Computed values

| Formula | Space group | Functional | Bulk modulus [GPa] | experimental value |
|---|---|---|---|---|
| Ba₂Ca₂BiSbS | #107 | r2SCAN+rVV10 | 38 | - |
| Li₂Mn₅Si₅O₁₆ | #1 | r2SCAN+U | 50 | - |
| AgCdInS3 | I-42d | r2SCAN+rVV10 | 63 | - |
| Cd₂V₂O₇ (cadmium pyrovanadate) | #2 | DFT (r2SCAN) | 112 | - |
| Co₄Ni₅ | #139 | DFT (r2SCAN) | 220 | - |
| MgNb2O6 | C2/m | DFT (PBEsol) | 112 | - |
| Au₇Cu | #139 | DFT (r2SCAN) | 153 | - |
| Sc₂Ni₄ZnGe₃ | #115 | DFT (r2SCAN) | 139 | - |
| CaBeAlPN₄ | #144 | DFT (r2SCAN) | 181 | - |
| K₂MnP₂ | #72 | DFT (r2SCAN) | 25 | - |
| NbAl₃ (niobium trialuminide) | #221 | r2SCAN+rVV10 | 135 | - |
| Ba4ZnTiTa2O12 | P4/mmm | DFT (r2SCAN) | 163 | - |
| MgFe₂O₄ (magnesium ferrite) | #74 | DFT (r2SCAN) | 183 | MgFe2O4 (spinel, Fd-3m): bulk modulus = 170.5 GPa (300 K, powder XRD equation of state) |
| CuZnO(AsO₄) | #58 | DFT (r2SCAN) | 74 | - |
| Ru2Cu3PtAl6 | P4/mmm | PET-OMat-S (machine-learned potential) | 150 | - |
| Y₄Pd₃Ga | #25 | DFT (r2SCAN) | 83 | - |
| Sr3Mg2Zn7 | R-3m | DFT (r2SCAN) | 45 | - |
| VMnRh₂ | #123 | DFT (r2SCAN) | 177 | - |
| Ba₅Mg₄Au₄ | #87 | DFT (r2SCAN) | 32 | - |
| Sc₃Ru₂Zn₄ | #12 | DFT (r2SCAN) | 108 | - |
| Ag₇Al | #225 | EAM (force field) | 99 | - |
| BaZn₂Si₂ | #139 | DFT (r2SCAN) | 68 | - |
| Al₃BP₃Sb | #156 | PET-OMAD-S (machine-learned potential) | 79 | - |
| LaAuCd | #189 | DFT (r2SCAN) | 74 | - |
| Rb₂SnAs₂O₆ | #166 | r2SCAN+rVV10 | 72 | - |
| CO₂ (carbon dioxide) | #64 | rVV10 | 10 | CO2 (I, Pa-3): bulk modulus = 6.1 GPa |
| Sc7CBr12 | R3 | r2SCAN+rVV10 | 33 | - |
| Hg₃ZnSe₂Te₂ | #156 | MACE-MPA-0+D3(BJ) (machine-learned potential) | 44 | - |
| Ca₂Pt₂Al₃ | #12 | DFT (r2SCAN) | 81 | - |
| Ca₂Ni₂GaC | #71 | DFT (r2SCAN) | 83 | - |
| Pd₈PtSb₂ | #71 | DFT (r2SCAN) | 164 | - |
| LaPd₂In₂ | #11 | DFT (r2SCAN) | 90 | - |